r²SCAN+rVV10 gives Cu(110) with a Ti(0001) overlayer, fit 4 an interfacial work of separation of 4.12 J m⁻², a shortest film–substrate distance of 2.52 angstrom and a work function of Ti minus that of Cu of 0.221 eV.
r²SCAN+rVV10 predicts that Br2Cl4HfTl2 in C2/m has a formation enthalpy of -1.68 eV per atom.
r2SCAN predicts that CuTi5 in P-62m has a ρ × λ (worst axis) of 21.6 ×10⁻¹⁶ Ω m² and a spin polarization P of the electric current of -36 %.
r²SCAN0 gives Ba16Zr7VO32 in P4/mmm a cell volume per atom of 16.5 Å^3/atom.
r²SCAN+rVV10 gives Ti(0001) deposited on aluminium diboride-type YB2(10−11) (remark: this method failed its lab check) an interfacial work of separation of 3.59 J m⁻², a work of adhesion (capped at twice the metal surface energy) of 3.59 J m⁻² and an equilibrium wetting angle θ_eq of 61 degrees.
r2SCAN gives Ca2GeZn3 in Fmmm an average Bader volume of Ca of 14.1 Å^3, an average Bader volume of Zn of 22.6 Å^3 and an average Bader volume of Ge of 29.6 Å^3.
r²SCAN+rVV10 predicts that Br4CaYb in Cmmm has a number of electrons in occupied 5d states per Yb atom of 1.0, an ytterbium 5d band centre (filled states only, valence band top at zero) of -5.60 eV, a number of electrons in occupied 4f states per Yb atom of 14, an ytterbium 4f band centre (filled states only, valence band top at zero) of -0.06 eV, a number of electrons in occupied 4p states per Br atom of 5.5 and a bromine 4p band centre (filled states only, valence band top at zero) of -5.30 eV.
r2SCAN gives Hf2NTiZr in P4/mmm a CIELAB lightness L* of 74, a CIE 1976 a* coordinate of 2, a CIELAB yellow-blue coordinate b* of 4 and a chroma (C*_ab) of 4.
PBEsol gives scheelite-type HfO4Si (remark: without LO-TO splitting) a highest phonon wavenumber at q = 0 (without LO–TO splitting) of 878 1/cm. In experiments on HfO4Si (I41/amd), the highest zone-centre phonon is 1018 cm⁻¹ (Raman spectroscopy).
r2SCAN gives O2SSm2 in P-3m1 an average Bader charge of Sm of 2.10 e, an average Bader charge of O of -1.40 e and an average Bader charge of S of -1.40 e.
r²SCAN, quasi-harmonic to first order gives HfO6Ta3 in R-3 a r²SCAN orientation-averaged coefficient of linear thermal expansion at 300 K of 3.4 ppm/°C, a mean linear CTE (300–1000 K, r2SCAN) of 4.3 ppm/°C, an average Grüneisen parameter at 300 K (r2SCAN) of 0.68 and a (∂P/∂T)_V at 300 K (r2SCAN) of 1.57 MPa/K.
r2SCAN gives spinel Al2MgS4 a S quadrupolar asymmetry parameter η_Q of 0.00, a S quadrupolar coupling magnitude of 2.77 MHz and a position of the highest-frequency peak in the sulfur NQR spectrum of 1.39 MHz.
r2SCAN gives O2SrY in P21/m (remark: the magnetic order is undecided) a net spin moment of 0.02 μB per atom.
BLYP predicts that Cu has an elastic stiffness coefficient c33 of 144 GPa, an elastic stiffness coefficient c44 of 53.5 GPa and an elastic stiffness coefficient c66 of 53.5 GPa. Experimentally, it has a C44 of 75.7 GPa (single crystal, 298 K) and a C66 of 75.2 GPa (single crystal).
r2SCAN predicts that CuHfO3 in P21 has a cell volume per atom of 11.1 Å^3/atom.
r²SCAN+rVV10 predicts that YScO3(100) with a Pt(110) overlayer (remark: this method failed a lab check: work of separation) has an interfacial work of separation of 1.94 J m⁻².
r2SCAN predicts that Be3Cd4O12Si3Te in P-43n has a calculated E_gap of 3.47 eV.
r2SCAN gives LaSbO4 in C2/c (remark: without LO-TO splitting) a highest phonon wavenumber at q = 0 (without LO–TO splitting) of 715 1/cm.
HSE06 gives the (111) surface of Cu6Fe2SnS8 in P-4m2 (ending in Cu2FeSnS4 over Cu4FeS4, from the bulk band edges) a surface IP of 5.74 eV.
r2SCAN predicts that Hf2Ti2N3 in C2/m has a shear modulus of 138 GPa and a Young's modulus (Y) of 345 GPa.
r²SCAN+U+rVV10 predicts that Cl5CoKMn in C2/c has a Weiss constant θ of -124 K.
r2SCAN gives Ir2Sc3 in P-3m1 a Sc–Ir nearest-neighbor distance of 2.75 angstrom.
r2SCAN gives InMgPdY in F-43m a Mg–Pd nearest-neighbor distance of 3.02 angstrom, an Y–In nearest-neighbor distance of 3.02 angstrom and an Y–Pd nearest-neighbor distance of 3.02 angstrom.
r2SCAN predicts that Ru5TiV4 in P4/mmm has a ρ × λ (worst axis) of 14.1 ×10⁻¹⁶ Ω m² and a spin polarization P of the electric current of 9 %.